Simulation summary

tetragonal Cu₂SiSe₄ (space group I4̄2m) by r2SCAN → bulk modulus 41 GPa
alpha-As by LDA → bulk modulus 61 GPa [lab value: bulk modulus = 41.2 GPa (single crystal, single-crystal X-ray diffraction in helium at room temperature)]
CaAgAuZn2 (space group Imm2) by r2SCAN → bulk modulus 71 GPa
monoclinic Co₅Pt₄Ga₃ (space group C2/m) by r2SCAN → bulk modulus 201 GPa
monoclinic AuSb₅ (space group C2/m) by r²SCAN+rVV10 → bulk modulus 67 GPa
rhombohedral Sr₆CaSn(BO₃)₆ (space group R3̄) by r2SCAN → bulk modulus 80 GPa
rhombohedral Gd₃GaO₆ (space group R3) by PBEsol → bulk modulus 142 GPa
tetragonal InAlSe₂ (space group P4/mmm) by PBEsol → bulk modulus 63 GPa
Ti3CoPd2 (space group P4/mmm) by r2SCAN → bulk modulus 155 GPa
monoclinic Au₃O₄ (space group P2₁/c) by SevenNet-l3i5 (machine-learned potential) → bulk modulus 64 GPa
triclinic AgBiS (space group P1) by PBEsol → bulk modulus 47 GPa
monoclinic Cs₂K₂B₁₀O₁₇ (space group C2/c) by r2SCAN → bulk modulus 34 GPa
Cd3AsCl3 (space group Pm) by HSE06 → bulk modulus 19 GPa
calcite-type ScBO3 (space group R-3c) by PBEsol → bulk modulus 172 GPa [lab value: bulk modulus = 166 GPa (synchrotron powder XRD in a diamond anvil cell at room temperature)]
orthorhombic Cu₂V₂O₇ (space group Fdd2) by r2SCAN → bulk modulus 81 GPa [lab value: Cu2V2O7 (phase not stated): bulk modulus = 64 GPa]
tetragonal LaScHfPt₂ (space group I4̄m2) by r2SCAN → bulk modulus 113 GPa
NH4Al(CO3)(OH)2 (space group Pnma) by r²SCAN+rVV10 → bulk modulus 50 GPa
tetragonal Hf₂FePd (space group P4/mmm) by r2SCAN → bulk modulus 153 GPa
melanotekite (Pb₂Fe₂Si₂O₉) by r²SCAN+U → bulk modulus 88 GPa
cubic V₆RhSi (space group Pm3̄) by r2SCAN → bulk modulus 218 GPa
hexagonal Lu₂YC (space group P6₃mc) by r²SCAN+D4 → bulk modulus 62 GPa
orthorhombic Sr₂Rh₅Zn₅ (space group Pmmm) by r2SCAN → bulk modulus 115 GPa
BaCaP (space group P4/nmm) by PET-MAD-S 1.6 (machine-learned potential) → bulk modulus 39 GPa
BiIn3Te2 (space group P-3m1) by r²SCAN+rVV10 → bulk modulus 50 GPa
orthorhombic CaRhIn (space group Pnma) by r2SCAN → bulk modulus 78 GPa
monoclinic La₄Cu₂Au₅ (space group P2/m) by r2SCAN → bulk modulus 75 GPa
monoclinic MnPd₂Co₃ (space group C2/m) by PBEsol → bulk modulus 188 GPa
triclinic MgGaAlSeSTe₂ (space group P1) by SevenNet-0 (machine-learned potential) → bulk modulus 27 GPa
Y4Fe3B6 (space group C2/m) by r2SCAN → bulk modulus 103 GPa
triclinic TlFe(CO₃)(SeO₃) (space group P1) by r²SCAN+U+rVV10 → bulk modulus 54 GPa
hexagonal HfTaB₄ (space group P6/mmm) by r2SCAN → bulk modulus 286 GPa
C16 CuAl₂ by r²SCAN, Reuss's bound at 300 K → bulk modulus 107 GPa [lab value: bulk modulus = 117 GPa (powder, equation of state fit)]